B6MgY2 (P6/mmm, #191) by HSE06 -> bulk elastic modulus 165 GPa
Eu3Ni6Si2 (Im-3m) by r²SCAN -> bulk elastic modulus 97 GPa
NaCl-type SY by PET-OMat, Reuss's bound at 300 K, on a structure that the potential relaxed and DFT didn't -> bulk elastic modulus 85 GPa [expt.: bulk modulus 96.95 GPa]
PtSSn (Pca21, #29) by PBEsol -> bulk elastic modulus 133 GPa
Bi2CoO6Rh (P21/c, #14) by r2SCAN+U -> bulk elastic modulus 117 GPa
KAl(BH4)4 (Fddd) by r²SCAN -> bulk elastic modulus 10 GPa
AlH6O12P3 (R3c, #161) by r2SCAN+rVV10 -> bulk elastic modulus 24 GPa
monoclinic GaTe by r2SCAN+D4 -> bulk elastic modulus 22 GPa [expt.: bulk modulus 36.1 GPa (high-pressure diffraction)]